Formation energy: theory against experiment

CoAs2 (P21/c)
- calculated, PET-OMat-S (machine-learned potential): -0.309 eV/atom
- calculated, r2SCAN+rVV10: -0.31 eV/atom
- calculated, DFT-PBE: -0.322 eV/atom
- calculated, SevenNet-l3i5 (machine-learned potential): -0.345 eV/atom
- calculated, DFT (r2SCAN): -0.277 eV/atom
- calculated, DFT-PBEsol: -0.392 eV/atom
- experiment: -92.1 kJ/mol, or -0.318 eV/atom (formation enthalpy)

tetragonal BaWO4
- calculated, PBE0: -2.704 eV/atom
- calculated, DFT-PBEsol: -2.699 eV/atom
- calculated, DFT (r2SCAN): -2.877 eV/atom
- calculated, rev-vdW-DF2: -2.812 eV/atom
- calculated, DFT-PBE: -2.684 eV/atom
- calculated, PBE+D3: -2.702 eV/atom
- calculated, rMS-RPBEl: -2.501 eV/atom
- calculated, DFT (LDA): -2.976 eV/atom
- experiment: -407.7 kcal/mol, or -2.947 eV/atom (formation enthalpy, 298 K)

γ-TiAl (P4/mmm)
- calculated, LAK: -0.458 eV/atom
- calculated, DFT (r2SCAN): -0.445 eV/atom
- calculated, HSE06+D3: -0.489 eV/atom
- calculated, DFT-PBE: -0.409 eV/atom
- calculated, hybrid DFT (HSE06): -0.458 eV/atom
- calculated, revPBE: -0.4 eV/atom
- calculated, DFT-PBEsol: -0.413 eV/atom
- calculated, DFT (LDA): -0.449 eV/atom
- experiment: -72.7 kJ/mol, or -0.377 eV per atom (formation enthalpy)

TlF-II
- calculated, optB86b-vdW: -1.785 eV/atom
- calculated, DFT (r2SCAN): -1.889 eV/atom
- calculated, rev-vdW-DF2: -1.78 eV/atom
- calculated, HSEsol: -1.698 eV/atom
- experiment: -325 kJ/mol, or -1.68 eV/atom (formation enthalpy, 298 K)
- experiment: -327 kJ/mol, or -1.69 eV/atom (formation enthalpy, orthorhombic, 298 K)

V3Sn (Pm-3n)
- calculated, DFT (r2SCAN): -0.147 eV/atom
- experiment: -66.9 kJ/mol, or -0.173 eV/atom (formation enthalpy, cubic, 298 K)

DyBi (Fm-3m)
- calculated, DFT (r2SCAN): -1.114 eV/atom
- calculated, r2SCAN+rVV10: -1.126 eV/atom
- experiment: -45 kcal/mol, or -0.976 eV/atom (formation enthalpy, NaCl type)

cubic Rb2S
- calculated, DFT-PBE: -1.017 eV/atom
- calculated, DFT (LDA): -1.142 eV/atom
- calculated, DFT-PBEsol: -1.032 eV/atom
- calculated, DFT (r2SCAN): -1.213 eV/atom
- calculated, optB88-vdW: -1.17 eV/atom
- calculated, MS2: -1.116 eV/atom
- calculated, PBE0: -1.113 eV/atom
- calculated, hybrid DFT (HSE06): -1.092 eV/atom
- experiment: -361 kJ/mol, or -1.25 eV/atom (formation enthalpy, 298 K)

BiOCl (P4/nmm)
- calculated, DFT (LDA): -1.574 eV/atom
- experiment: -366.9 kJ/mol, or -1.268 eV/atom (formation enthalpy, 298.15 K)
- experiment: -371 kJ/mol, or -1.28 eV/atom (formation enthalpy, 298 K)
- experiment: -87.7 kcal/mol, or -1.27 eV/atom (formation enthalpy, 298 K)